First-principles data

r2SCAN+rVV10 gives Y6Ge2SiTe3 (No. 12) a DOS(E_F) (with SOC) of 0.11 per eV per atom.

r2SCAN+rVV10 predicts that orthorhombic Ru4Si3(001) deposited on rhombohedral NaHoS2(10-14) has a smallest cross-interface atomic separation of 2.23 angstrom and an interface dipole barrier of 1.00 eV.

r2SCAN+U gives SnMnMgF6 (No. 149) a conduction-band density-of-states effective mass of 0.43 mₑ, an effective conduction band density of states (300 K) of 7e+18 cm^-3, an energy difference from the first conduction band to the next with the same spin of 1.65 eV, an E_CBM(opposite spin) − E_CBM of 0.23 eV, an effective mass of a hole (m*_h) of 2.0 mₑ and a m_h* (DOS) of 2.0 mₑ.

DFT-r2SCAN predicts that NpTl2F6 (No. 63) has a spacing between the uppermost valence band and the next one of like spin of 0.16 eV.

r2SCAN+rVV10 predicts that BiBa2Sb2 (No. 71) has an average volume per atom of 36.6 Å^3/atom. As measured, it has a volume of 36.55 Å³/atom (293 K, diffraction).

r2SCAN and r2SCAN+rVV10 gives MoTeS (No. 160) a static dielectric constant κ of 15.7.

DFT-r2SCAN predicts that Cr3InS5 (No. 12) has an effective hole mass parallel to a of 2.0 mₑ, a m*_h,b of 5.6 mₑ and an effective hole mass along the ab-plane normal of 10 mₑ.

r2SCANh predicts that In4ZnMgGe2N8 (No. 6) has an electronic part of the relative permittivity (ε_el) of 5.77, a wavenumber of the lowest optical phonon at the Γ point of 93 cm⁻¹ and a highest phonon frequency at Γ with the non-analytical term correction of 760 cm⁻¹.

DFT-HSE06 gives SrLi2KH5 (No. 123) a theoretical smallest direct gap of 2.91 eV and a theoretical band-gap energy (incl. SOC) of 1.67 eV.

r2SCAN+rVV10 predicts that UScKSe5 (No. 63) has a heat of formation of -1.56 eV per atom.

PET-OMat-S (machine-learned potential) predicts that LaAg2HgSi (I4mm) has a lowest zone-centre optic mode frequency (negative when imaginary) of 52.14 cm⁻¹.

DFT-PBEsol gives InSc3Y2N6 (No. 5) a theoretical maximum bandgap in the neighbourhood of the Fermi energy of 0.677 eV and a theoretical E_gap (HOMO-LUMO) of 0.677 eV.